Computed values

formula  symmetry  system  experimental value  theory  volume [Å³/atom]
Pd4 Pt1 Se1  C2/m  -  -  PBEsol  15.0
Co1 Ir1 Rh1 V1  Pmmm  at 8 gigapascals  -  PBEsol  12.2
Co1 Mg1 Rh1 Zr1  P-42m  -  -  HSEsol+SOC  14.9
Li3 Pd2 Pt1 Si3 Y3  Imm2  -  -  PBEsol  16.2
C1 N2 Ti3  Immm  -  -  r2SCAN  9.7
Ac2 O4 Sr1  I-42d  -  -  r2SCAN  16.7
As1 Au1 Ca1  Cmcm  -  -  SevenNet-l3i5 (machine-learned potential)  23.1
Mg2Pd2Au3  C2/m  -  -  r2SCAN  16.5
BaPd2S4  P21/m  -  -  HSE06  22.5
As2 Ga1 In5 Sb4  Cm  -  -  PET-OMat-S (machine-learned potential)  33.0
Bi13 In13 Rh1  R3  -  -  r2SCAN+rVV10  36.3
Se4 Te2 Zr3  P-3m1  -  -  r2SCAN+rVV10  27.4
ilmenite-type KSbO3  -  -  volume 15.11 Å³/atom (diffraction)  HSE06  15.4
Au1 Ba2 Pt1  Amm2  at 3 gigapascals  -  SevenNet-l3i5 (machine-learned potential)  30.4
P5 Sr8  C2/m  -  -  r2SCAN+rVV10  37.5
Na2MgSiSe4  I-42m  -  -  MACE-MPA-0 (machine-learned potential)  24.1
AgMnTe4  C2/m  -  -  r2SCAN+rVV10  27.3
Sn1 Te8 Ti1 Zr2  C2/m  -  -  rev-vdW-DF2  31.1
As6 Mg4 P1 V1  Cm  -  -  PBEsol+U  24.6
O3 Sn1 Ta1  C2  -  O3 Sn1 Ta1 (Pm-3m): volume 11.68 Å³/atom (diffraction)  r2SCAN  16.7
C1 Ge1 Nb1 Ti1  P-6m2  -  -  MS2  13.6
Mg3MnI8  R-3m  -  -  r2SCAN+U+rVV10  34.3
K2AuI  Fm-3m  -  -  HSE06  36.8
LiMgH3  R3c  -  -  r2SCAN  9.4